NiAs-type IrSn; r2SCAN meta-GGA; volume: 19.5 Å³/atom [lab value: volume 19.05 Å³/atom (diffraction)]